First-principles data

Within r2SCAN, quasi-harmonic to first order, AlB2-type yttrium diboride in P6/mmm, #191 is found to have a mean linear thermal expansion at 300 K by r2SCAN of 6.7 10⁻⁶/K, a mean linear thermal expansion from 300 to 1000 K by r2SCAN of 8.4 10⁻⁶/K, a mean Grüneisen parameter at 300 K by r2SCAN of 1.31 and a thermal pressure coefficient at 300 K by r2SCAN of 3.26 MPa/K. Experiment gives it a linear thermal expansion coefficient of 8.5 10⁻⁶/K (along c, 300 to 900 K).